| crystal | symmetry | case | experiment | method | remark | result |
|---|---|---|---|---|---|---|
| Ca₂F₈MoNa | Cmmm, orthorhombic | - | - | r2SCAN+U shifted to the HSE06 gap | - | onset of direct absorption at 1 per μm 7.44 eV; calculated onset above band gap 2.88 eV; onset of direct absorption at 10 per μm 8.21 eV; direct absorption at 589 nm 0.00 per μm; efficiency of an ideal solar cell 0.5 μm thick by direct absorption 0.0 % |
| Fe₃Si | Fm-3m, cubic | - | shear modulus 88 GPa (experimental value quoted from Rausch and Kayser), Young's modulus 200 GPa (polycrystal, 293 K, flexural resonance) | r2SCAN0 | - | isotropic shear modulus 86.0 GPa; isotropic Young's modulus 214 GPa; isotropic Poisson's ratio 0.243 |
| MgZnTe2 | R3m | - | - | the study of doping limits (r2SCAN+rVV10, against HSE06's band edges) | - | n-type doping limit below the conduction-band bottom 0.09 eV |
| PdPtZr₆ | I4/mmm, tetragonal | - | - | r²SCAN | - | bulk modulus 120 GPa |
| Au₅Sn₂Sr₂ | C2/m, monoclinic | - | - | r²SCAN | - | unscreened plasma energy of free electrons 3.53 eV; least unscreened plasma energy over polarisations 3.31 eV; lowest plasmon 10.00 eV; plasmonic quality −ε1/ε2 at 633 nm 0.43; sunlight absorbed by an opaque piece 38 %; daylight through a 10 nm film 30 % |
| Cu₂Ge₂Pr | I4/mmm, tetragonal | - | - | r²SCAN | - | field gradient Vzz (Cu) -1.07 ×10²¹ V/m²; field gradient's asymmetry (Cu) 0.00; quadrupole coupling size (Cu) 5.70 MHz; highest NQR line (Cu) 2.85 MHz; field gradient Vzz (Ge) 7.00 ×10²¹ V/m²; field gradient's asymmetry (Ge) 0.00 |
| W | I4/mmm, tetragonal | - | W (Im-3m): volume 15.85 Å³/atom (298 K, diffraction) | PET-MAD-S 1.6 (machine-learned potential) | - | volume 16.3 Å³ per atom |
| crystalline Be₃Ni on top of a-HfSiO₄, with 4.5 interfacial O atoms per nm² | - | - | - | r2SCAN with HSE06 band edges | a learned potential made the glass; doubtful | hole barrier 4.948 eV |
| InGaNAs | Cm | (010) surface, 9.2 Å film | - | rev-vdW-DF2 | - | surface electron affinity 4.58 eV |
| glassy GeTeSe (atomic ratio Ge:Te:Se = 15:46:39) | - | - | - | r2SCAN+rVV10 | a learned potential made the glass | harmonic heat capacity (500 K) 0.245 J/(g K); harmonic heat capacity (600 K) 0.246 J/(g K) |
| SSe₄Zn₅ | R3m, rhombohedral | - | - | r2SCAN+rVV10 | - | lattice thermal conductivity in its best direction at 300 K by the Boltzmann equation in r2SCAN 15.99 W/(m K); rise in the lattice thermal conductivity in r2SCAN with dispersion forces at 300 K with one isotope of each element 4.1 % |
| NScTi₂(021) surface | Cmmm, orthorhombic | - | - | r²SCAN | - | work function 3.19 eV |
| BeCrDy₃S₇ | P6₃, hexagonal | at 600 K | - | r²SCAN | - | median speed (heat carriers along the worst direction) 1.7 km/s; median lifetime (heat carriers along the worst direction) 6.9 ps |
| Ge₃La₄Sn | Cm, monoclinic | - | - | HSE | - | volume 28.2 Å³ per atom |
| F₈OsRb₂ | Imm2, orthorhombic | - | - | r²SCAN | - | energy above hull 2 meV/atom; cohesive energy 3.86 eV/atom; density 4.60 g/cm³; formation energy with spin-orbit coupling -2.353 eV/atom |
| NaLaTaMoO6 | P21 | - | - | r²SCAN | - | gain of the lowest order found, collinear or not, over the try's own 2.5 meV per magnetic atom; gain of a non-collinear order with the crystal held 2.3 meV per magnetic atom; angle between the nearest spins that lie on no one line 135 °; gain of a non-collinear order over the lowest collinear one 2.5 meV per magnetic atom; gain of a non-coplanar order over the lowest flat or collinear one 0.0 meV per magnetic atom; lead of the lowest order, collinear or not, over parallel spins 55 meV per magnetic atom |